DFT results

We ran r2SCAN+U on K2CoPdF6 (R32) and found that its largest atomic moment is 2.64 μB and its magnetisation is 0.00 T. When Cs3Fe2Cl9 (P-3m1) is calculated with r2SCAN+rVV10, the largest atomic moment is 3.88 μB, the magnetisation is 0.00 T and the lead of parallel spins over the best other order is -80 meV per magnetic atom. Experiment gives Cs3Fe2Cl9 (hexagonal, P63/mmc) an ordered moment of 4.23 μB (for Fe, 1.6 K, powder neutron diffraction). When Co2B (I4/mcm) is calculated with DFT (r2SCAN), the largest atomic moment is 1.43 μB, the size of the spin polarisation at Fermi level is 47 % and the lead of parallel spins over the best other order is 122.3 meV per magnetic atom. As measured, it has an ordered moment of 0.8 μB (tetragonal CuAl2-type, for Co). When LiFeO2 (Pnnm) is calculated with r2SCAN+U, the largest atomic moment is 3.94 μB, the magnetisation is 0.00 T and the lead of parallel spins over the best other order is -199.7 meV per magnetic atom. In experiments on LiFeO2 (tetragonal, I41/amd), the ordered moment is 4.5 μB (for Fe, 77 K). We ran DFT-PBE on HgNiMn2O6 (R-3) and found that its largest atomic moment is 2.33 μB, its magnetisation is 0.00 T and its lead of parallel spins over the best other order is -118 meV per magnetic atom. When LiMnTc2O6 (R3) is calculated with r2SCAN+U, the largest atomic moment is 3.88 μB, the magnetisation is 0.45 T and the size of the spin polarisation at Fermi level is 100 %. When ZrCoNi4 (F-43m) is calculated with DFT (r2SCAN), the largest atomic moment is 1.85 μB, the magnetisation is 0.41 T, the size of the spin polarisation at Fermi level is 57 % and the lead of parallel spins over the best other order is 17.1 meV per magnetic atom. When Sr2FeOsO6 (P4/m) is calculated with r2SCAN+U, the largest atomic moment is 3.90 μB and the magnetisation is 0.00 T.